Ca₃MgNi in C2/m by r²SCAN => total magnetic moment per atom 0.00 μB/atom
Sc6Ir2O in P21/c by r²SCAN => number of interstitial electrons per formula unit 0.53
SrCaSn2O6 in Pmc21 by r²SCAN (remark: signs depend on the cell's orientation) => piezoelectric tensor component e15 -0.21 C/m2, piezoelectric tensor component e24 -0.19 C/m2, piezoelectric tensor component e31 -0.04 C/m2, piezoelectric tensor component e32 0.01 C/m2, piezoelectric tensor component e33 0.00 C/m2
MgIn2S4 in Imma by optB88-vdW => compression modulus 68 GPa
Rb₃HoSc₂S₆ in C2/m by r²SCAN+rVV10 => mean atomic volume 24.9 Å³/atom
CrNb₂O₆ in P4₂/mnm by r²SCAN+U => compression modulus 238 GPa
CoAsO₄ in C2/m by r²SCAN+rVV10 => electron band mass 1.11 m0
MgHfZrIn₃ in I4/mmm by r²SCAN => D_calc 8.075 g cm⁻³, average nearest-neighbor distance ⟨d_NN⟩ 3.123 Å, lattice constant a 4.440 Å, cell parameter along the c axis 26.64 Å, average distance from Hf to its 12 nearest neighbors 3.134 Å, average distance from Zr to its 12 nearest neighbors 3.134 Å
MnFeBr₆ in C2/c by r²SCAN + SOC => magnetic anisotropy constant K 0.56 MJ/m³, magneto-crystalline anisotropy energy E_MCA 0.39 meV per magnetic atom
baddeleyite (zirconium oxide), gallium–germanium complex (Ga(Zr)–Ge(Zr)) by PBE0 (remark: the host may rearrange around Ga_Zr–Ge_Zr(+1); a level of Ga_Zr–Ge_Zr may be missing) => (+1/0) CTL above the VBM 1.08 eV
Na2CuAuTe2 in P-6m2 by r²SCAN+rVV10 => reflectivity (450 nm) 31 %, reflectivity (550 nm) 27 %, reflectivity (633 nm) 26 %, reflectivity (650 nm) 26 %
3R-NbSe2 in R3m by r²SCAN+rVV10 => Nb 4d orbital occupancy per atom 4.1, Se 4p orbital occupancy per atom 4.3, occupied Se 4p band centre relative to E_F -3.05 eV
NiAl5 in C2/m by EAM (force field) => frequency of the lowest Γ-point optical mode (negative values denote imaginary frequencies) 126.5 cm-1
PdNi2AgSn2 in Cmmm, +2.4% biaxial strain in the (100) plane by r²SCAN+SOC => mean atomic volume 18.2 Å³/atom
Fe₂Ni₃Pd₂ in C2/m by r²SCAN => mean atomic volume 12.4 Å³/atom
MgSc₂Co in P4/mmm by PBEsol+DMFT => largest paramagnetic-state d-shell local moment at long times 0.466 μB, largest unscreened (instantaneous) d-shell local moment 1.475 μB, QP mass enhancement 1.491
Ce₂Pd₂In in P4/mbm by PBEsol (remark: doubtful) => total magnetic moment per atom 0.11 μB/atom
Fe3Pd2Pt in Cmmm, (131) surface, ending in Fe3Pd2Pt over Fe3Pd2Pt by r²SCAN => change in distance of the outermost Fe atoms from the slab midplane on relaxation -0.11 Å, change in distance of the outermost Pd atoms from the slab midplane on relaxation 0.03 Å, change in distance of the outermost Pt atoms from the slab midplane on relaxation -0.05 Å
Zr₄RuCo in I422 by RPA@r²SCAN => formation enthalpy -0.28 eV per atom
hafnium disulphide in Pnma by HSE06 => theoretical band gap 1.30 eV; vs measured: HfS2 (C6): band gap 1.96 eV (indirect)
RbLaS₂ in R3̄m by r²SCAN+rVV10 => modulus of rigidity 24 GPa, E 61 GPa
LiPr₂AgO₂Se₂ in P4̄m2 by r²SCAN (remark: 4f levels left out) => hull distance 4 meV atom⁻¹, D_calc 6.31 g cm⁻³
Mg3Ga2Se6 in C2 by r²SCAN => total magnetic moment per atom 0.00 μB/atom
Zr3Rh2Pt in P4/mmm by PET-OMAD-S (machine-learned potential) => mean atomic volume 17.5 Å³/atom
TiFe₄Zn in F4̄3m, (110) in-plane biaxial strain of +0.8% by PET-OMat-S (machine-learned potential) => E_strain 1.452 meV atom⁻¹, avg. in-plane stress (+ = tension) 2.332 GPa
CaIn2P2 in R-3m, at 300 K by r²SCAN+rVV10 => lattice thermal conductivity along the a axis within a single 100 nm grain 4.1 W/(m K), lattice thermal conductivity along the b axis within a single 100 nm grain 4.1 W/(m K), κ_L ∥ c (within one 100 nm grain) 3.3 W/(m K)
zircon-type LuVO4 in I41/amd by r²SCAN => lattice constant a 7.016 Å, cell parameter along the c axis 6.215 Å; vs measured: a = 7.024, c = 6.229 Å (single crystal, 296 K, single-crystal XRD)
SrPt₂Al₃ in C2/m by r²SCAN => unscreened plasma energy of the conduction electrons 3.87 eV, lowest bare plasma energy over all polarisations 2.86 eV, position of the lowest plasmon resonance 14.24 eV, −ε_1/ε_2 at 633 nm 0.93, percentage of solar radiation absorbed by an opaque slab 34 %, visible transmittance T_vis at a film thickness of 10 nm 38 %
CaMn₂O₅ in Pmmn, uniaxially strained by +3% along [001], zero transverse strain by PBEsol => largest atomic spin magnetic moment 2.134 μB, E_strain 1.423 meV atom⁻¹, uniaxial normal stress (compression negative) 1.366 GPa
hexagonal BeO(101̄0) on a hexagonal GaN(101̄0) substrate by r²SCAN+rVV10 => interfacial work of separation 0.866 J m⁻², shortest interfacial contact distance 1.80 Å, dipole potential step across the interface -0.214 eV
BaCaBiSbO₆ in P222 by r²SCAN => mean Ba Bader volume 22.7 Å3, mean Ca Bader volume 12.9 Å3, mean Bi Bader volume 17.0 Å3, mean Sb Bader volume 9.1 Å3, mean O Bader volume 14.5 Å3
Pb₂V₃O₉ in Cc by r²SCAN+U => effective electron mass m*_e (∥ [101]) 1.3 m0, electron effective mass m_e* along the b direction 28 m0